Calculated properties

With DFT (PBEsol), we obtain for aluminum arsenide (uniaxial [001] strain of +4.5%) an incompressibility of 67 GPa. In the lab, unstrained AlAs (zincblende, F-43m) shows a bulk modulus of 77 GPa. With DFT (PBEsol), we obtain for Pb2SSe (No. 10) an incompressibility of 57 GPa. Calculations on TaWTiRu (No. 216) with r2SCAN meta-GGA yield an incompressibility of 243 GPa. With DFT (PBEsol), we obtain for niobium phosphide (No. 187) an incompressibility of 199 GPa. Experiment gives NbP (I41md) a bulk modulus of 207 GPa (synchrotron XRD in a diamond anvil cell). With DFT (PBE), we obtain for cubic zirconium nitride an incompressibility of 250 GPa. Experimentally, it has a bulk modulus of 248 GPa. With DFT (PBEsol), we obtain for indium nitride (P = 1.5 GPa) an incompressibility of 142 GPa. As measured, InN (wurtzite, P63mc) at ambient pressure has a bulk modulus of 140 GPa (300 K, adiabatic, derived from measured elastic constants). Calculations on NbRu2Ti (No. 225) with DFT (PBEsol) yield an incompressibility of 246 GPa. With r2SCAN meta-GGA, we obtain for theta-Al2O3 (C2/m) an incompressibility of 205 GPa. As measured, Al2O3 (phase not stated) has a bulk modulus of 243 GPa (ceramic). With DFT (PBEsol), we obtain for α-rhombohedral boron an incompressibility of 218 GPa. Experimentally, B (alpha-B, rhombohedral, R-3m) has a bulk modulus of 224 GPa (single crystal, single-crystal XRD under pressure). With SevenNet-l3i5 (machine-learned potential), we obtain for CaCuSe2 (No. 123) an incompressibility of 48 GPa. With r2SCAN meta-GGA, we obtain for Mg4SiN4 (No. 215) an incompressibility of 146 GPa. Calculations on ZrGeC2 (No. 156) with DFT (PBEsol) yield an incompressibility of 151 GPa. Calculations on TiAgAl2 (No. 187) with DFT (PBEsol) yield an incompressibility of 115 GPa. With PET-OMAD-S (machine-learned potential), we obtain for zinc telluride (P = 3 GPa) an incompressibility of 63 GPa. When ZnTe (zincblende, F-43m) at ambient pressure is measured, the bulk modulus is 51 GPa. With r2SCAN meta-GGA, we obtain for LiGdS2 (R-3m) an incompressibility of 49 GPa. With r2SCAN meta-GGA, we obtain for Cr4ZnB4 (No. 71) an incompressibility of 207 GPa. With DFT (PBEsol), we obtain for delafossite copper gallium oxide (No. 166) (P = 15 GPa) an incompressibility of 230 GPa. Experiment gives CuGaO2 (delafossite, R-3m) at ambient pressure a bulk modulus of 202 GPa (powder). With DFT (PBEsol), we obtain for magnesium germanium nitride (No. 160) ((0001) plane strained biaxially by -2.4%) an incompressibility of 162 GPa. With PET-OMAD-S (machine-learned potential), we obtain for ScCd (Pm-3m) (on the lattice of AgCd) an incompressibility of 131 GPa. With PET-OMat-S (machine-learned potential), we obtain for VTaC2 (No. 187) an incompressibility of 231 GPa. Calculations on rock-salt potassium fluoride with DFT (PBE) yield an incompressibility of 30 GPa. Measurements on KF (Fm-3m) find a bulk modulus of 30.22 GPa (298 K, isothermal). Calculations on thallium(I) iodide (No. 63) with DFT (PBEsol) yield an incompressibility of 18 GPa. Measurements on TlI (Cmcm) find a bulk modulus of 17.1 GPa. With DFT (PBEsol), we obtain for TaWC (No. 156) an incompressibility of 301 GPa. With DFT (PBE), we obtain for ZrTi2B2O (No. 65) an incompressibility of 214 GPa.